{"compound": "trigonal Nb4WMo", "space_group": "#164", "method": "r²SCAN+SOC", "average volume per atom [Å^3/atom]": 17}
{"compound": "tetragonal AgSbF4", "space_group": "#123", "method": "WC", "average volume per atom [Å^3/atom]": 15}
{"compound": "tetragonal AgTlI2", "space_group": "#140", "system": "4 GPa", "lab value": "AgTlI2 (I4/mcm) at ambient pressure: volume = 33.30 Å³/atom (diffraction)", "method": "optPBE-vdW", "average volume per atom [Å^3/atom]": 31}
{"compound": "monoclinic ScSbO4", "space_group": "#14", "method": "DFT (r2SCAN)", "average volume per atom [Å^3/atom]": 12}
{"compound": "orthorhombic Sc3RhPt2", "space_group": "#65", "method": "DFT (r2SCAN)", "average volume per atom [Å^3/atom]": 17}
{"compound": "Rb4MnS4", "space_group": "P42/nmc", "method": "r²SCAN+rVV10", "average volume per atom [Å^3/atom]": 31}
{"compound": "orthorhombic SbSe", "space_group": "#44", "system": "(010) biaxial strain, ε = -4.5%", "method": "rev-vdW-DF2", "average volume per atom [Å^3/atom]": 27}
{"compound": "LiAlP2Se6", "space_group": "P-31c", "method": "HSE06+D3", "average volume per atom [Å^3/atom]": 21}